Simulation summary

DFT-r2SCAN predicts that the Sc-Ir-Au compound Sc5IrAu2 (Pbam) (remark: metallic, and in good metals electrons carry most of the heat) has a Pugh's ductility index (B/G) of 2.83, a longitudinal sound velocity of 4.04 km/s, a shear wave velocity of 1.98 km/s, a Debye velocity of 2.23 km/s, a Debye temperature TD of 243 K and a minimum lattice thermal conductivity κ_min of 0.60 W m-1 K-1.

mTASK predicts that Sr3BeN2O (P4/mmm) has an electron effective mass m* of 0.62 mₑ.

r²SCAN+U predicts that CaMnO2Cl (C2/m) has a calculated energy band gap of 1.52 eV.

DFT-r2SCAN predicts that barium palladium silicide (BaPd5Si3) (Cmcm) has a spectral width of the indefinite-permittivity range of 0.00 eV and an average interband contribution to Im(ε) in the 800–2500 nm range of 37.

DFT-r2SCAN predicts that aluminum titanium oxide (Al2TiO5) (Cmc21) (remark: signs depend on the cell's orientation) has an electronic contribution to the Pockels coefficient r51 of -0.84 pm/V, an electronic contribution to the Pockels coefficient r33 of -0.26 pm/V, an electronic contribution to the Pockels coefficient r42 of -0.15 pm/V, an electronic contribution to the Pockels coefficient r13 of -0.77 pm/V and an electronic contribution to the Pockels coefficient r23 of -0.14 pm/V.

r²SCAN+rVV10 gives AuSn4(001) on hexagonal BN(0001) (remark: this method failed a lab check: work of separation) a work of separation per unit area of 0.263 J/m2.

DFT-r2SCAN predicts that PdAg4 (C2/m) has an interband ε2 at 0.5 eV of 10, an interband ε2 at 0.75 eV of 3.4, an interband ε2 at 1 eV of 2.1, an interband ε2 at 1.25 eV of 2.0, an interband ε2 at 1.5 eV of 3.7 and an interband ε2 at 2 eV of 7.3.

DFT-r2SCAN gives the La-Mg compound La7Mg (Fm-3m) a real part of the dielectric constant at a wavelength of 633 nm of -19 and an optical dielectric constant (imaginary part, 633 nm) of 21.

DFT-r2SCAN predicts that CaGe7N10 (Pc) has an E_above_hull of 75 meV/atom, a cohesive energy per atom of 4.52 eV/atom and a density of 4.55 g cm⁻³.

r²SCAN+rVV10 predicts that Sr2Mg13Zn4 (C2/m) has a modulus of elasticity in shear of 26 GPa and a Young modulus of 65 GPa.

DFT-r2SCAN predicts that ZrVNi (Imma) has a Ni atomic magnetic moment μ(Ni) of 0.24 μ_B.

r²SCAN+rVV10 predicts that CuSe2Br6 (P-1) has a calculated minimum direct band gap of 0.62 eV.

r²SCAN+rVV10 gives BaBiS2F (P4/nmm) an energy separation between the two highest valence bands of 0.00 eV.

DFT-r2SCAN gives technetium nickel phosphide (Tc3NiP4) (Pm) an unscreened plasma energy of the conduction electrons of 2.33 eV, a minimum Drude plasma frequency over polarization directions of 1.54 eV, a lowest plasmon excitation energy of 23.18 eV, a solar absorptance of an opaque sample of 50 %, a visible light transmittance of a 10 nm film of 23 % and a spectral width of the indefinite-permittivity range of 0.00 eV.

DFT-r2SCAN gives sulvanite-type Cu3TaSe4 (P-43m) a position of the strongest Raman peak of 248 1/cm, a percent area of the most intense Raman band of 54, an absolute Raman efficiency of the dominant peak of 2300 ×10⁻⁹ per cm per sr, a total Raman scattering efficiency of 4200 ×10⁻⁹ per cm per sr and a directionally averaged high-frequency permittivity of 6.56.

r²SCAN with spin–orbit coupling gives lanthanum manganese tin oxide (La2MnSnO6) (R-3) a MAE/V of 0.015 MJ/m³ and a magnetocrystalline anisotropy energy of 0.013 meV per magnetic atom.

DFT-r2SCAN predicts that cerium iridium silicide (CeIrSi) (P213) has a real part of the dielectric constant at a wavelength of 633 nm of 3.8 and an optical dielectric constant (imaginary part, 633 nm) of 22.

DFT-r2SCAN gives TiPtAl (P63/mmc) a first-neighbor distance r(Pt–Al) of 2.51 Å, a first-neighbor distance r(Ti–Al) of 2.77 Å and a first-neighbor distance r(Ti–Pt) of 2.86 Å.

DFT-HSE06 gives eakerite (Ca2Al2SnSi6O18(OH)2·2H2O) a calculated minimum direct band gap of 6.55 eV and a calculated SOC-corrected band gap of 6.42 eV.

r²SCAN+rVV10 gives InAl2As3 (Cc) an E_above_hull of 3 meV/atom, a cohesive energy per atom of 3.74 eV/atom and a density of 4.48 g cm⁻³.

DFT-r2SCAN gives Ca2VO4Cl (Pbcm) (for T = 300 K) a frequency below which phonons contribute 50% of κL in 100 nm grains of 79 1/cm and a frequency below which phonons contribute 90% of κL in 100 nm grains of 294 1/cm.

r²SCAN with spin–orbit coupling predicts that TlTiO(PO4) (Pnna) has a SOC-corrected r2SCAN band gap of 2.67 eV.

DFT-r2SCAN predicts that RaMg2SeS2 (Immm) has a volume of 25.0 Å³/atom.

HLE17 gives TaNO (C2/m) (under biaxial strain of +1.6% in the (100) plane) a calculated energy band gap of 2.08 eV. Measurements on unstrained TaNO (C2/m) find a band gap of 2.03 eV (powder, optical).

r²SCAN+rVV10 and r²SCAN gives GaGeAsS (P3m1) (remark: signs depend on the cell's orientation) a piezoelectric coefficient e15 of 0.02 C m⁻², a piezoelectric coefficient e22 of 0.18 C m⁻², a piezoelectric coefficient e31 of 0.12 C m⁻² and a piezoelectric coefficient e33 of -0.03 C m⁻².

DFT-r2SCAN gives Sr6Sc2Al4O15 (C2) (at 300 K) an a-axis κph within one 100 nm crystallite of 1.5 W m-1 K-1, a κL along b in a single 100 nm grain of 1.9 W m-1 K-1 and a c-axis lattice thermal conductivity of a single 100 nm grain of 1.7 W m-1 K-1.

DFT-r2SCAN predicts that the (111) surface plane of CsCl-type SmTl (top layer Sm, then Tl) has a vacuum work function of 2.69 eV.

DFT-r2SCAN predicts that RbLiTiO3 (Cmcm) has a Rb 4p orbital occupancy per atom of 5.9, a centre of gravity of the occupied Rb 4p states with respect to the top of the valence band of -8.83 eV, a Ti 3d orbital occupancy per atom of 2.1, a centre of gravity of the occupied Ti 3d states with respect to the top of the valence band of -2.34 eV, an O 2p orbital occupancy per atom of 5.0 and a centre of gravity of the occupied O 2p states with respect to the top of the valence band of -1.60 eV.

DFT-r2SCAN gives B2 ScRu a wavelength of the reflectance dip of 650 nm and a reflectance R(λ_dip) of 27 %.

PET-OMAD-S (machine-learned potential) predicts that ordered In0.2Al0.8Sb0.6As0.4 (I-4m2) has a GH of 28.83 GPa, an aggregate Young's modulus Y (VRH) of 73.42 GPa, a c11 of 98.78 GPa, a c12 of 22.37 GPa, a c13 of 40.93 GPa and a c33 of 79.63 GPa.

r²SCAN+U predicts that actinium molybdenum oxide (Ac2Mo2O7) (I41/a) has a maximum local magnetic moment of 1.20 μ_B, a spontaneous magnetization of 0.29 T and a min(E_non-FM) − EFM of 16 meV per magnetic atom.

r²SCAN+rVV10 gives a bilayer with SnSb2Te4 on top of PtSTe an E_bind of 15.03 meV Å⁻², an interlayer spacing of 3.705 Å and an interfacial dipole of 0.061 eV.